## tetragonal platinum(II) fluoride in P4_2/mnm
DFT (LDA) results
remark: doubtful: a missing or small moment may come from starting with too little spin, or none
V/N: 13.2 Å3/atom

## C15 NbCo2 in Fd-3m, +2% uniaxial strain along [111]
r2SCAN-L results
V/N: 12.6 Å3/atom
measured: unstrained NbCo2 (Fd-3m): volume 12.95 Å³/atom (diffraction)

## monoclinic Na3TbHfO5 in P2/c
DFT (r2SCAN) results
V/N: 12.8 Å3/atom

## orthorhombic V3Fe4Al in Pmmm
DFT (r2SCAN) results
V/N: 12.5 Å3/atom

## orthorhombic Mo3Co3Ag2 in Pmm2
DFT (PBEsol) results
V/N: 13.9 Å3/atom

## Cr2MoSe4Te2 in P3m1, at 1.5 GPa
DFT (LDA) results
remark: not the ground state; doubtful
V/N: 20.1 Å3/atom

## tetragonal Sr2IrInC in P4/mmm
DFT (r2SCAN) results
V/N: 23.9 Å3/atom

## orthorhombic TiRhPt in Imm2
MS-PBEl results
V/N: 14.8 Å3/atom

## tetragonal Fe2ZrSi2 in I4/mmm
DFT (PBEsol) results
V/N: 13.4 Å3/atom

## monoclinic AuGaSiF6 in P2
DFT (r2SCAN) results
V/N: 16.1 Å3/atom

## monoclinic Ga2SSe2 in C2/m
AM05 results
V/N: 22.1 Å3/atom

## tetragonal CaZr(AsO4)2 in I-4m2
DFT (r2SCAN) results
V/N: 12.4 Å3/atom

## rock-salt magnesium telluride, +1.5% biaxial strain in the (111) plane
vdW-DF3-opt1 results
V/N: 26.5 Å3/atom
measured: unstrained MgTe (P63mc): volume 33.00 Å³/atom (diffraction)

## cubic V7Co in Im-3m
DFT (PBEsol) results
V/N: 12.4 Å3/atom

## Ge2SeS in P-1
r2SCAN+rVV10 results
V/N: 22.4 Å3/atom

## cubic aluminium niobate in F-43m
BLYP results
V/N: 24.5 Å3/atom

## MgPt2Al in P4/mmm
DFT (r2SCAN) results
V/N: 14.7 Å3/atom

## monoclinic Sc4CP in C2/c
DFT (r2SCAN) results
V/N: 19.5 Å3/atom

## AuIn2SnBi in P3m1
DFT (PBEsol) results
V/N: 26.7 Å3/atom

## orthorhombic zirconium orthogermanate in Cmmm, +1.5% biaxial strain in the (001) plane
DFT (PBEsol) results
V/N: 11.4 Å3/atom
measured: unstrained ZrGeO4 (I41/a): volume 10.41 Å³/atom (diffraction)

## βII-lithium manganese orthosilicate
r2SCAN+U results
V/N: 10.5 Å3/atom
measured: volume 10.52 Å³/atom (295 K, diffraction)

## PbxHg1−xTe (x = 0.633) in Fm-3m, chemically disordered alloy
r2SCAN+rVV10 results
V/N: 33.0 Å3/atom

## tetragonal Ag8HgZn15B8O32 in I-4
r2SCANh results
V/N: 10.4 Å3/atom

## hexagonal Sc4GaSnN2 in P-6m2
DFT (r2SCAN) results
V/N: 16.3 Å3/atom

## CaZnOS in P63mc, -1.5% uniaxial strain along [11-20]
DFT (r2SCAN) results
V/N: 17.2 Å3/atom

## rhombohedral Zr2PTe in R3m
DFT (r2SCAN) results
V/N: 21.6 Å3/atom

## Hg4Ti2Te3S in P-3m1
DFT (r2SCAN) results
V/N: 28.4 Å3/atom

## tetragonal La2TiN2Te2 in I4/mmm
SevenNet-l3i5 (machine-learned potential) results
V/N: 23.0 Å3/atom

## tetragonal Mg2Y2AgAu3 in I4mm
DFT (r2SCAN) results
V/N: 20.6 Å3/atom

## cubic double perovskite PSN
DFT (r2SCAN) results
V/N: 13.4 Å3/atom

## Ni2In-type Mn2Sn, spins alternating (11-20) planes
DFT (r2SCAN) results
V/N: 17.7 Å3/atom
measured: Mn2Sn (P63/mmc): volume 15.23 Å³/atom (diffraction)

## tetragonal Sc3Zn2Ga in P4/mmm
SevenNet-l3i5 (machine-learned potential) results
V/N: 18.8 Å3/atom